C4H4Br2O4 [P21/c] was studied in HSE06, where its computed smallest direct gap equals 4.98 eV and its bandgap calculated with spin–orbit coupling (SOC) equals 4.94 eV.

SrMn3O(PO4)3 [P21/m] was studied in HSE06, where its computed smallest direct gap equals 2.47 eV.

tetragonal Sr2PbTeSe2 [I4/mmm, tetragonal] was studied in HSE06, where its computed smallest direct gap equals 1.66 eV.

Na10EuSn12 [I-43m] was studied in r2SCAN, where its computed smallest direct gap equals 0.63 eV and its bandgap calculated with spin–orbit coupling (SOC) equals 0.38 eV.

Within HSE06, orthorhombic Fr2CoSe2 [Ibam, orthorhombic] is found to have a computed smallest direct gap of 2.94 eV and a bandgap calculated with spin–orbit coupling (SOC) of 2.78 eV.

Mg6ReO8 [Fm-3m] was studied in HSE06, where its computed smallest direct gap equals 3.30 eV.

cubic VGa3Sb4 [P-43m, cubic] was studied in HSE06, where its computed smallest direct gap equals 1.32 eV and its bandgap calculated with spin–orbit coupling (SOC) equals 1.28 eV.

Ruddlesden-Popper Sr2HfO4 [I4/mmm] was studied in PBE0, where its computed smallest direct gap equals 6.20 eV, its ρ_calc equals 6.51 g/cm3 and its signed distance to the hull of all other phases (positive above) equals 25 meV per atom.

trigonal CsRbIrF6 [P312, trigonal] was studied in HSE06, where its computed smallest direct gap equals 2.18 eV.

monoclinic CaVSiO5 [P21/c, monoclinic] was studied in HSE06, where its computed smallest direct gap equals 2.89 eV, its ρ_calc equals 3.65 g/cm3 and its signed distance to the hull of all other phases (positive above) equals 5 meV per atom.

In the lab, Hg0.2Cd0.8Te (alloy, F-43m) shows a band gap of 1.05 eV (300 K, optical transmission). rhombohedral ordered Hg0.2Cd0.8Te [R3m, rhombohedral] was studied in HSE06, where its computed smallest direct gap equals 1.03 eV and its bandgap calculated with spin–orbit coupling (SOC) equals 0.73 eV.

orthorhombic Cs2H2Cl3F [Fmm2, orthorhombic] was studied in HSE06, where its computed smallest direct gap equals 6.23 eV and its bandgap calculated with spin–orbit coupling (SOC) equals 6.22 eV.

K5NbO5 [C2/c] was studied in HSE06, where its computed smallest direct gap equals 4.20 eV and its bandgap calculated with spin–orbit coupling (SOC) equals 4.18 eV.

Within HSE06, Rb2CePd3F12 [R-3m] is found to have a computed smallest direct gap of 3.27 eV and a bandgap calculated with spin–orbit coupling (SOC) of 3.08 eV.

Experiment gives VMoO5 (P4/n) an optical gap of 0.9 eV (direct allowed extrapolation, lower of two edges, photoacoustic spectroscopy). monoclinic VMoO5 (vanadyl molybdate) [Cm, monoclinic] was studied in HSE06, where its computed smallest direct gap equals 2.46 eV.

Within HSE06, LaAcPa2O8 [I-4m2] is found to have a computed smallest direct gap of 4.33 eV, a bandgap calculated with spin–orbit coupling (SOC) of 4.17 eV and a computed minimum vertical band gap in the presence of SOC of 4.21 eV.